We ran r2SCAN shifted to the HSE06 gap on F₆KLuTl₂ [I4/m] and found that its long-wavelength index of refraction is 1.66, its high-frequency relative permittivity is 2.77, its refractive index n (λ = 589 nm) is 1.69, its static electronic birefringence is 0.004, its optical birefringence at 589 nm is 0.002 and its νd is 38.

We ran r²SCAN on F₆GaK₂Li [Fm3̄m] and found that its bulk modulus is 56 GPa.

When an interstitial H atom (Hᵢ) in Al₂As₃K₃ [P2₁/m] is calculated with HSE, the (+/-) thermodynamic transition level above the valence band edge is 1.11 eV and the (+/-) thermodynamic transition level below the conduction band edge is 0.98 eV.

When Al₂Mn₃O₁₂Si₃ [Ia3̄d] is calculated with PBE0, the elastic stiffness coefficient c33 is 304 GPa, the elastic stiffness coefficient c44 is 91.8 GPa and the elastic stiffness coefficient c66 is 91.8 GPa. In the lab, it shows a C44 of 95 GPa (295 K, Brillouin scattering).

We ran r²SCAN on Ca₂MnN₄W [Pmn2₁] (at 600 K) and found that its lattice thermal conductivity (kL) is 4.4 W/m·K, its monoisotopic lattice thermal conductivity is 4.4 W/m·K, its lattice thermal conductivity of a polycrystal with 100 nm grains is 3.3 W/m·K, its lattice heat diffusivity is 1.8 mm²/s, its heat capacity at constant volume (Cv) is 2.51 MJ/(m³ K) and its heat-capacity-weighted anharmonic linewidth (% of frequency) is 3.9.

When AgGaMg₂ [P4/mmm] is calculated with r²SCAN, the mean atomic volume is 18.2 Å³/atom.

We ran r2SCAN shifted to the HSE06 gap on BiO₄Yb [P2/c] and found that its long-wavelength index of refraction is 2.38, its high-frequency relative permittivity is 5.64, its refractive index n (λ = 589 nm) is 2.77, its static electronic birefringence is 0.151, its optical birefringence at 589 nm is 0.225 and its energy at which direct absorption first reaches 1 per micrometre is 2.02 eV.

We ran r²SCAN on Sr₃RhCmO₆ [R3̄c] and found that its average QTAIM charge of Sr is 1.58 e, its average QTAIM charge of Rh is 1.18 e, its average QTAIM charge on Cm is 1.91 e and its average QTAIM charge of O is -1.31 e.